{"compound": "ScB2C2", "space_group": "P4/mbm", "method": "GGA-PBEsol", "lowest optical phonon at the zone centre (negative if imaginary) [cm⁻¹]": 185.6, "mean linear thermal expansion coefficient at 300 K [10⁻⁶/K]": 6.476, "mean Grüneisen parameter at 300 K": 1.210, "heat capacity at constant pressure at 300 K [J/(mol K)]": 71.45, "entropy at 298.15 K [J/(mol K)]": 57.60}
{"compound": "cobalt monoboride (CoB)", "space_group": "Pnma", "method": "PET-OMAD-S (machine-learned potential)", "lowest optical phonon at the zone centre (negative if imaginary) [cm⁻¹]": 209.4, "mean linear thermal expansion coefficient at 300 K [10⁻⁶/K]": 6.465, "mean Grüneisen parameter at 300 K": 1.579, "heat capacity at constant pressure at 300 K [J/(mol K)]": 35.66, "entropy at 298.15 K [J/(mol K)]": 29.16, "experimental value": "heat capacity = 34.6 J/(mol K) (B27, 298 K), standard entropy = 30.6 J/(mol K) (298 K)"}
{"compound": "ScMoC2", "space_group": "P63/mmc", "method": "PET-OMAD, harmonic (on a structure that the potential relaxed and DFT didn't)", "ratio of the lowest phonon gap's upper edge to its lower (1 if there is no gap) by a learned potential": 1.32, "zero-point energy by a learned potential [meV per atom]": 78.6, "vibrational entropy at 298 K by a learned potential [J/(mol K)]": 56.4, "harmonic heat capacity at 298 K by a learned potential [J/(mol K)]": 70.4}
{"compound": "Tl2Cd3Te4", "space_group": "P-3m1", "system": "element: Tl", "method": "PBEsol, harmonic", "ratio of the lowest phonon gap's upper edge to its lower (1 if there is no gap) by PBEsol": 1.08, "zero-point energy by PBEsol [meV per atom]": 14.3, "vibrational entropy at 298 K by PBEsol [J/(mol K)]": 488.7, "mean frequency of Tl's vibrations by PBEsol [cm⁻¹]": 41, "mean force constant of Tl by PBEsol [N/m]": 24, "root-mean-square displacement of Tl along one axis at 0 K by PBEsol [Å]": 0.0489}
{"compound": "β-strontium dibromide (SrBr2)", "space_group": "Fm-3m", "method": "PET-OMAD-S (machine-learned potential)", "lowest optical phonon at the zone centre (negative if imaginary) [cm⁻¹]": 104.6, "mean linear thermal expansion coefficient at 300 K [10⁻⁶/K]": 27.68, "mean Grüneisen parameter at 300 K": 2.040, "heat capacity at constant pressure at 300 K [J/(mol K)]": 77.31, "entropy at 298.15 K [J/(mol K)]": 143.28, "experimental value": "SrBr2 (P4/n): heat capacity = 18.37 cal/(mol K) (298 K), standard entropy = 135.1 J/(mol K) (298 K)"}
{"compound": "Ni2Si3P5", "space_group": "Imm2", "method": "r2SCAN, quasi-harmonic to first order, at constant pressure, with the electrons' part, if any", "heat capacity at constant pressure at 300 K by r2SCAN [J/(mol K)]": 210}
{"compound": "VRuN", "space_group": "P4/nmm", "method": "PET-OMAD-S (machine-learned potential)", "lowest optical phonon at the zone centre (negative if imaginary) [cm⁻¹]": 83.24, "mean linear thermal expansion coefficient at 300 K [10⁻⁶/K]": 8.294, "mean Grüneisen parameter at 300 K": 2.273, "heat capacity at constant pressure at 300 K [J/(mol K)]": 60.75, "entropy at 298.15 K [J/(mol K)]": 63.18}
{"compound": "NaCl-type sodium bromide (NaBr)", "method": "GGA-PBE", "mean linear thermal expansion coefficient at 300 K [10⁻⁶/K]": 44.59, "mean Grüneisen parameter at 300 K": 1.769, "heat capacity at constant pressure at 300 K [J/(mol K)]": 52.20, "entropy at 298.15 K [J/(mol K)]": 89.10, "experimental value": "linear thermal expansion coefficient = 41.7 10⁻⁶/K (NaCl structure, 283 K, dilatometer), Grüneisen parameter = 1.72 (NaCl structure, 298 K, thermal expansion data), heat capacity = 51.4 J/(mol K) (298.15 K, evaluated compilation), standard entropy = 86.82 J/(mol K) (single crystal, 298.15 K, low-temperature calorimetry)"}
{"compound": "alpha-trimagnesium diantimonide (Mg3Sb2)", "system": "at a pressure of 2 GPa", "method": "PET-OMAD-S (machine-learned potential)", "entropy at 298.15 K [J/(mol K)]": 178.50, "experimental value": "Mg3Sb2 (hexagonal, P-3m1) at ambient pressure: standard entropy = 136.6 J/(mol K) (298 K)"}
{"compound": "CsCaAuHg3", "space_group": "P3m1", "method": "r2SCAN, harmonic, at constant volume", "harmonic heat capacity at 298 K by r2SCAN [J/(mol K)]": 147.6}
{"compound": "KAu3S2", "space_group": "P-3m1", "system": "element: K", "method": "PET-MAD, harmonic (on a structure that the potential relaxed and DFT didn't)", "ratio of the lowest phonon gap's upper edge to its lower (1 if there is no gap) by a learned potential": 2.6, "zero-point energy by a learned potential [meV per atom]": 25.1, "vibrational entropy at 298 K by a learned potential [J/(mol K)]": 285.0, "harmonic heat capacity at 298 K by a learned potential [J/(mol K)]": 141.0, "mean frequency of K's vibrations by a learned potential [cm⁻¹]": 59}
{"compound": "MgCdS2", "space_group": "P3m1", "method": "PET-OMAD-S (machine-learned potential)", "lowest optical phonon at the zone centre (negative if imaginary) [cm⁻¹]": 58.16, "mean linear thermal expansion coefficient at 300 K [10⁻⁶/K]": 5.083, "thermal expansion coefficient across the c axis at 300 K [10⁻⁶/K]": 6.772, "thermal expansion coefficient along the c axis at 300 K [10⁻⁶/K]": 1.706, "mean Grüneisen parameter at 300 K": 0.549, "heat capacity at constant pressure at 300 K [J/(mol K)]": 90.76}
{"compound": "zinc phosphorus triselenide (Zn2P2Se6)", "space_group": "R-3", "method": "a learned potential, harmonic, at constant volume, on a structure that the potential relaxed and DFT didn't", "harmonic heat capacity at 298 K by a learned potential [J/(mol K)]": 228}
{"compound": "ZrPd2P2", "space_group": "P-3m1", "method": "a learned potential, harmonic, on a structure that the potential relaxed and DFT didn't", "ratio of the lowest phonon gap's upper edge to its lower (1 if there is no gap) by a learned potential": 1.36, "zero-point energy by a learned potential [meV per atom]": 37.3, "vibrational entropy at 298 K by a learned potential [J/(mol K)]": 152.5}
{"compound": "half-Heusler YNiSb", "method": "r2SCAN, quasi-harmonic to first order, at constant pressure, with the electrons' part, if any", "heat capacity at constant pressure at 300 K by r2SCAN [J/(mol K)]": 72.6}
{"compound": "RbZnSb", "space_group": "P63/mmc", "system": "temperature: 300", "method": "self-consistent phonons (a learned potential corrected by r2SCAN+rVV10, on DFT's structure as the potential relaxed it when warm)", "lowest static frequency in the superlattice at 300 K by SCPH in a potential corrected to r2SCAN [cm⁻¹]": 24, "static frequency of the softest mode that doubles the cell at 300 K by SCPH in a potential corrected to r2SCAN [cm⁻¹]": 24, "static frequency of the lowest optical mode at Γ at 300 K by SCPH in a potential corrected to r2SCAN [cm⁻¹]": 37, "anharmonicity σ at 300 K by SCPH in a potential corrected to r2SCAN+rVV10": 0.23, "vibrational free energy at 300 K by SCPH in a potential corrected to r2SCAN [meV per atom]": -63.3, "vibrational entropy at 300 K by SCPH in a potential corrected to r2SCAN [J/(mol K)]": 137.4}
{"compound": "perovskite-type CdVO3", "method": "a learned potential, harmonic, at constant volume, on a structure that the potential relaxed and DFT didn't", "harmonic heat capacity at 298 K by a learned potential [J/(mol K)]": 98.0}
{"compound": "ZnCrF6", "space_group": "R-3", "method": "harmonic phonons (r2SCAN+U, with PBE+U's Born charges)", "mean phonon frequency by r2SCAN+U [cm⁻¹]": 300, "top of the phonon spectrum by r2SCAN+U [cm⁻¹]": 717, "zero-point energy by r2SCAN+U [meV per atom]": 55.7, "harmonic heat capacity at 298 K by r2SCAN+U [J/(mol K)]": 164.0}
{"compound": "BaCd2As2", "space_group": "C2/m", "method": "PET-OMAD-S (machine-learned potential)", "mean linear thermal expansion coefficient at 300 K [10⁻⁶/K]": 17.54, "mean Grüneisen parameter at 300 K": 1.648, "heat capacity at constant pressure at 300 K [J/(mol K)]": 124.65, "entropy at 298.15 K [J/(mol K)]": 219.80}
{"compound": "InBNP", "space_group": "P3m1", "method": "GGA-PBEsol", "entropy at 298.15 K [J/(mol K)]": 68.84}
{"compound": "RbNbBr2Cl4", "space_group": "P-1", "system": "element: Rb", "method": "PBEsol, harmonic", "ratio of the lowest phonon gap's upper edge to its lower (1 if there is no gap) by PBEsol": 1.5, "zero-point energy by PBEsol [meV per atom]": 24.7, "vibrational entropy at 298 K by PBEsol [J/(mol K)]": 365.6, "harmonic heat capacity at 298 K by PBEsol [J/(mol K)]": 189.6, "mean frequency of Rb's vibrations by PBEsol [cm⁻¹]": 41}
{"compound": "Sc2Pt5In4", "space_group": "P3m1", "method": "PET-MAD, by thermodynamic integration", "melting point by a universal potential [K]": 1269, "heat of fusion by a universal potential [kJ/mol]": 198, "change of volume on melting by a universal potential [%]": 5.5}
{"compound": "L10 PdAu", "method": "PET-OMAD-S (machine-learned potential)", "mean linear thermal expansion coefficient at 300 K [10⁻⁶/K]": 12.41, "mean Grüneisen parameter at 300 K": 2.565, "heat capacity at constant pressure at 300 K [J/(mol K)]": 49.68, "entropy at 298.15 K [J/(mol K)]": 79.92}
{"compound": "CaN8", "space_group": "Im-3m", "method": "r2SCAN, harmonic, at constant volume", "harmonic heat capacity at 298 K by r2SCAN [J/(mol K)]": 171.9}
{"compound": "CsCu3Se2", "space_group": "P-3m1", "system": "element: Cu", "method": "PET-OMAD, harmonic (on a structure that the potential relaxed and DFT didn't)", "ratio of the lowest phonon gap's upper edge to its lower (1 if there is no gap) by a learned potential": 1.2, "zero-point energy by a learned potential [meV per atom]": 23.2, "vibrational entropy at 298 K by a learned potential [J/(mol K)]": 267.0, "harmonic heat capacity at 298 K by a learned potential [J/(mol K)]": 143.4, "mean frequency of Cu's vibrations by a learned potential [cm⁻¹]": 133, "root-mean-square displacement of Cu along one axis at 298 K by a learned potential [Å]": 0.163}
{"compound": "ordered AlP0.5Sb0.5", "space_group": "R3m", "method": "PET-OMAD-S (machine-learned potential)", "lowest optical phonon at the zone centre (negative if imaginary) [cm⁻¹]": 41.34, "mean linear thermal expansion coefficient at 300 K [10⁻⁶/K]": 4.088, "mean Grüneisen parameter at 300 K": 0.523, "heat capacity at constant pressure at 300 K [J/(mol K)]": 43.96, "entropy at 298.15 K [J/(mol K)]": 55.52}
{"compound": "CaNi2Si2", "space_group": "I4/mmm", "method": "GGA-PBEsol", "lowest optical phonon at the zone centre (negative if imaginary) [cm⁻¹]": 141.7, "mean linear thermal expansion coefficient at 300 K [10⁻⁶/K]": 11.77, "mean Grüneisen parameter at 300 K": 1.617, "heat capacity at constant pressure at 300 K [J/(mol K)]": 114.95, "entropy at 298.15 K [J/(mol K)]": 131.15}
{"compound": "Li3NiMnO5", "space_group": "P2/c", "method": "harmonic phonons (r2SCAN+U, with PBEsol+U's Born charges)", "vibrational entropy at 298 K by r2SCAN+U [J/(mol K)]": 142, "lowest phonon among the waves that double the cell (negative if imaginary) by r2SCAN+U [cm⁻¹]": 44, "ratio of the lowest phonon gap's upper edge to its lower (1 if there is no gap) by r2SCAN+U": 1, "highest phonon at Γ without the LO shift by r2SCAN+U [cm⁻¹]": 709, "most imaginary phonon (negative, or 0 if there is none) by r2SCAN+U [cm⁻¹]": 0, "lowest optical phonon at Γ (negative if imaginary) by r2SCAN+U [cm⁻¹]": 95}
{"compound": "zircon-type lutetium(III) phosphate (LuPO4)", "method": "PET-OMAD-S (machine-learned potential)", "mean linear thermal expansion coefficient at 300 K [10⁻⁶/K]": -1.224, "thermal expansion coefficient across the c axis at 300 K [10⁻⁶/K]": -0.440, "thermal expansion coefficient along the c axis at 300 K [10⁻⁶/K]": -2.792, "mean Grüneisen parameter at 300 K": -0.162, "heat capacity at constant pressure at 300 K [J/(mol K)]": 103.98, "entropy at 298.15 K [J/(mol K)]": 110.94, "experimental value": "linear thermal expansion coefficient = 6.44 10⁻⁶/K (zircon, 298 to 1273 K, average over axes, high-temperature XRD), linear thermal expansion coefficient = 6 10⁻⁶/K (in the basal plane, 298 to 1273 K, high-temperature powder XRD), linear thermal expansion coefficient = 7.2 10⁻⁶/K (along c, 298 to 1273 K, high-temperature powder XRD), heat capacity = 99.72 J/(mol K) (298.15 K, fit to adiabatic and drop calorimetry), standard entropy = 99.72 J/(mol K) (298.15 K, adiabatic calorimetry)"}
{"compound": "L21 ZrAu2In", "method": "GGA-PBEsol", "lowest optical phonon at the zone centre (negative if imaginary) [cm⁻¹]": 85.69, "mean linear thermal expansion coefficient at 300 K [10⁻⁶/K]": 12.52, "mean Grüneisen parameter at 300 K": 2.496, "heat capacity at constant pressure at 300 K [J/(mol K)]": 101.24, "entropy at 298.15 K [J/(mol K)]": 190.28}
{"compound": "CaSn", "space_group": "Cmcm", "system": "temperature: 300", "method": "PET-MAD, anharmonic (SCPH), at 300 K, on a structure that the potential relaxed and DFT didn't", "volume at 300 K by SCPH in a learned potential [Å³ per atom]": 30.79, "vibrational entropy at 300 K by SCPH in a learned potential [J/(mol K)]": 79.8, "experimental value": "standard entropy = 70.7 J/(mol K) (298 K)"}
{"compound": "skutterudite rhodium triantimonide (RhSb3)", "method": "PBEsol, quasi-harmonic to first order, at constant pressure, with the electrons' part, if any", "heat capacity at constant pressure at 300 K by PBEsol [J/(mol K)]": 96.0}